[r2SCAN] orthorhombic Mg2SiO4 (Fddd, #70): atomic volume = 10 Å³ per atom [lab value: Mg2SiO4 (Pnma): volume = 10.34 Å³/atom (diffraction)]
[r2SCAN] tetragonal Rh2CeSi2 (I4/mmm, #139): atomic volume = 17 Å³ per atom
[r2SCANh] orthorhombic AlGa2N3 (Imm2, #44): atomic volume = 11 Å³ per atom
[r2SCAN+U+rVV10] orthorhombic TiPbO2 (Pca21, #29): atomic volume = 16 Å³ per atom
[SevenNet-0+D3(BJ) (machine-learned potential)] monoclinic Zn3SeS2 (Cc, #9): atomic volume = 21 Å³ per atom
[r2SCAN] Pt0.746Co0.254 (Fm-3m, #225), randomly substituted solid solution: atomic volume = 14 Å³ per atom
[PBEsol] CaIrPb2 (Cmcm), +2% biaxial strain in the (001) plane: atomic volume = 24 Å³ per atom
[r2SCAN+rVV10] C8H10Cl6Mo2O5S (P-1): atomic volume = 14 Å³ per atom
[r2SCAN] Ga2AlPTe3 (Cm): atomic volume = 28 Å³ per atom
[r2SCAN+rVV10] monoclinic NpTlRbTe3 (P21/m, #11): atomic volume = 37 Å³ per atom
[HSE06] monoclinic VCd2O4 (C2/m, #12): atomic volume = 13 Å³ per atom
[r2SCAN] triclinic BiIn2Cu2Co2Sb (P1, #1): atomic volume = 17 Å³ per atom
[r2SCAN] orthorhombic Al5PtRhCa (Imm2, #44): atomic volume = 18 Å³ per atom
[r2SCAN] rhombohedral In3TlCs2F12 (R-3m, #166): atomic volume = 19 Å³ per atom
[Stillinger-Weber (force field)] monoclinic HgCd4S4Te (Cm, #8), (001) plane strained biaxially by +0.8%: atomic volume = 27 Å³ per atom
[r2SCAN] hexagonal BiBa (P-62m, #189): atomic volume = 46 Å³ per atom
[EAM (force field)] orthorhombic Al6Fe5 (Immm, #71), (010) plane strained biaxially by -0.5%: atomic volume = 15 Å³ per atom
[r2SCAN] tetragonal InPt4Sc5 (P4/mmm, #123): atomic volume = 19 Å³ per atom
[PET-OMat-S (machine-learned potential)] rock-salt GaTe, -0.5% strain applied along the [110] axis: atomic volume = 26 Å³ per atom [lab value: unstrained GaTe (C2/m): volume = 29.94 Å³/atom (diffraction)]
[r2SCAN] KTa8C8 (I4/mmm): atomic volume = 13 Å³ per atom
[SCAN+rVV10] tetragonal Cr5B3 (I4/mcm, #140), (001) plane strained biaxially by +1.5%: atomic volume = 9 Å³ per atom [lab value: unstrained Cr5B3 (I4/mcm): volume = 9.91 Å³/atom (diffraction)]
[PBEsol] orthorhombic NiC (Cmcm, #63): atomic volume = 8 Å³ per atom
[r2SCAN] La2YAl2 (Immm): atomic volume = 28 Å³ per atom
[r2SCAN+rVV10] tetragonal RhRb4SCl12 (P4/mmm, #123): atomic volume = 26 Å³ per atom
[PBEsol] Sr2CdAs2 (Cmc21): atomic volume = 28 Å³ per atom [lab value: volume = 28.52 Å³/atom (150 K, diffraction)]
[r2SCAN] B2 ZnSm: atomic volume = 24 Å³ per atom [lab value: volume = 23.76 Å³/atom (diffraction)]
[r2SCAN+rVV10] monoclinic SnSb4Te7 (P21/m, #11): atomic volume = 34 Å³ per atom
[MACE-MPA-0 (machine-learned potential)] rhombohedral ZnPdY2O6 (R-3, #148): atomic volume = 12 Å³ per atom
[PET-OMat-S (machine-learned potential)] monoclinic In2Cu2Te3S (C2, #5), +2.4% strain applied along the [001] axis: atomic volume = 29 Å³ per atom
[r2SCAN+rVV10] triclinic CuRbSbCl6 (P1, #1): atomic volume = 26 Å³ per atom
[HSE06] tetragonal Co8Pd (I4/mmm, #139), (001) plane strained biaxially by +1% (remark: doubtful: it relaxed to a cell whose proportions differ from the given one's by over 8%): atomic volume = 12 Å³ per atom
[r2SCAN] BaSn3 (R-3m): atomic volume = 32 Å³ per atom [lab value: BaSn3 (P63/mmc): volume = 30.93 Å³/atom (120 K, diffraction)]